DFT results

| crystal | symmetry | functional | remark | result | expt. |
|---|---|---|---|---|---|
| orthorhombic Zn2AgLa | Pnma | r²SCAN | - | reflectance (450 nm) 60 %; reflectance (550 nm) 61 %; reflectance (633 nm) 59 %; reflectance (650 nm) 60 % | - |
| cubic Au4LaAs | F-43m | r²SCAN | - | wavelength (dip in reflectance) 600 nm; reflectance (dip in reflectance) 52 % | - |
| tetragonal AuCu3Sr2Sb4 | P-4m2 | r²SCAN | - | formation energy -0.5 eV/atom | - |
| P63/mmc Sm(0001) on I-42d SiO2(100) | - | r²SCAN+rVV10 with HSE06 band edges | this method failed a lab check: a barrier's change between two metals on one substrate; 4f levels left out | electron barrier 2.17 eV; hole barrier 5.66 eV | - |
| H4FeO2Cl2 | C2/m | B3LYP | - | net magnetic moment 0.4 μB/atom | saturation moment per atom 0.4722 μB (in a saturating field, 4 K, static-field magnetization) |
| NaLiK2S2 | C2 | PBEsol | - | volume 25 Å³/atom | - |
| γ-AgI(110)/tetragonal HgCdTe2(100) [zincblende (110)] stack, lattice match 4 | - | r²SCAN+rVV10 | this method missed its lab check | valence offset (film less substrate) -0.03 eV; conduction offset (film less substrate) 1.47 eV | - |
| triclinic Na2Ni(SeO4)2·2H2O | P-1 | r²SCAN+U | - | mean Bader charge (Na) 0.90 e; mean Bader charge (Ni) 1.42 e; mean Bader charge (H) 0.64 e; mean Bader charge (Se) 2.96 e; mean Bader charge (O) -1.17 e | - |